DFT results

[r2SCAN] ScMg2Sn2 in Cmcm: compression modulus = 58 GPa
[PBEsol] AcMoGeO6 in P312: near-Fermi-level density of states (DOS, window half-width ≈ 0.4 eV) = 0.387 states/eV per atom, spin polarisation near the Fermi level = 44.58 %, highest spin magnetic moment among all atomic sites = 0.670 μ_B
[r2SCAN+U] PuCa2Rb3O6 in C2/m, No. 12: average Rb Bader charge = 0.81 e, average Ca Bader charge = 1.56 e, average Pu Bader charge = 2.51 e, average O Bader charge = -1.34 e
[HSEsol] In4BaO7 in Cmcm, No. 63: V/N = 13.7 Å³/atom
[r2SCAN] CuNi3Dy3 in Cmcm, No. 63: compression modulus = 96 GPa
[r2SCAN] Ag6ZrMg5 in Immm, No. 71: optical dielectric constant (real part, 633 nm) = -15, imaginary part of the relative permittivity at 633 nm = 18
[r2SCAN] ordered Ba1.5Ca0.5Au in C2/m, No. 12: calculated band gap with SOC = 0.00 eV
[HSE06] NiHf3Ge2 in Pnma, No. 62, (100) facet, 5.3 Å film (remark: doubtful): calculated minimum vertical band gap = 0.382 eV
[r2SCAN+rVV10] Ag4Ba3 in R-3, No. 148: calculated bandgap = 0.00 eV
[r2SCAN+rVV10] N2TeS2 in C2/m, No. 12: average N Bader charge = -0.01 e, average Te Bader charge = 1.25 e, average S Bader charge = -0.62 e
[r2SCAN + spin-orbit coupling] MnCaPH in P4/nmm, No. 129: magnetocrystalline anisotropy constant = 0.35 MJ/m³, magnetocrystalline energy = 0.14 meV per magnetic atom
[r2SCAN+rVV10] ordered NiTe1.5Se0.5 in C2/m, No. 12: Ni 3d contribution to N(EF) in states per eV per Ni atom = 0.52, Te 5s contribution to N(EF) in states per eV per Te atom = 0.025, Te 5p contribution to N(EF) in states per eV per Te atom = 0.42, Se 4p contribution to N(EF) in states per eV per Se atom = 0.45
[PBEsol] bismuth oxyfluoride (BiOF) in R-3m, No. 166: V/N = 15.3 Å³/atom [experiment: BiOF (P4/nmm): volume 14.66 Å³/atom (diffraction)]
[HSE06 + spin-orbit coupling] SnInAuSe3 in Cmcm, No. 63, free holes: absolute Seebeck coefficient S(T = 900 K) at doping level N = 1e+18 cm⁻³ = 125 μV/K, absolute Seebeck coefficient S(T = 900 K) at doping level N = 1e+19 cm⁻³ = 342 μV/K, absolute Seebeck coefficient S(T = 900 K) at doping level N = 1e+20 cm⁻³ = 182 μV/K, absolute Seebeck coefficient S(T = 900 K) at doping level N = 1e+21 cm⁻³ = 55 μV/K
[r2SCAN] calcium hydroxychloride (Ca(OH)Cl) in P6_3mc, No. 186: first moment of the normalized calcium partial phonon density of states = 197 cm-1, first moment of the normalized oxygen partial phonon density of states = 378 cm-1, first moment of the normalized hydrogen partial phonon density of states = 1624 cm-1, first moment of the normalized chlorine partial phonon density of states = 152 cm-1
[r2SCAN] RbLiO in Pnma: ⟨V_Bader⟩(Rb) = 25.6 Å³, ⟨V_Bader⟩(Li) = 3.3 Å³, ⟨V_Bader⟩(O) = 21.7 Å³
[HSE06] LuNixCo1−xO3 (x = 0.5) in Pnma, No. 62, random mixed crystal: calculated bandgap = 1.21 eV
[r2SCAN] Pd13Te2 in P-1, No. 2: density of states at the Fermi energy including spin-orbit interaction = 0.67 per eV per atom
[r2SCAN] SnMg14Ca in Amm2, No. 38: ρ × λ (worst axis) = 19.4 ×10⁻¹⁶ Ω m²
[r2SCAN] Sn2MgSc in I4/mmm, No. 139: ρ × λ (worst axis) = 13.3 ×10⁻¹⁶ Ω m²
[r2SCAN+rVV10] CdBiRbTe3 in P2_1/m, No. 11: 4p orbital population per Rb atom (occupied states) = 6.0, Rb 4p-band center vs. VBM (occupied states) = -10.98 eV, 6s orbital population per Bi atom (occupied states) = 2.0, Bi 6s-band center vs. VBM (occupied states) = -10.24 eV, 6p orbital population per Bi atom (occupied states) = 2.5, 4d orbital population per Cd atom (occupied states) = 10
[HSE06] columbite-type magnesium niobate, substitutional titanium on the niobium site (remark: further charges may be stable): transition level ε(3+/1+) measured from the VBM = 0.83 eV, transition level ε(3+/1+) measured down from the CBM = 4.48 eV, transition level ε(1+/1−) measured from the VBM = 1.40 eV, transition level ε(1+/1−) measured down from the CBM = 3.91 eV
[r2SCAN] Ag2Mo2O11Se2 in C2/c, No. 15: 2p orbital population per O atom (occupied states) = 4.8, O 2p-band center vs. VBM (occupied states) = -3.52 eV
[r2SCAN with HSE06 band edges] Ba2BO3Br in P-3m1, No. 164, substitutional potassium on the barium site, site 2d at 1/3 2/3 0.7, in the growth that favours it most (remark: further charges may be stable): E_form at the VBM (q = 0) = 0.98 eV, E_form at the VBM (q = -1) = 2.04 eV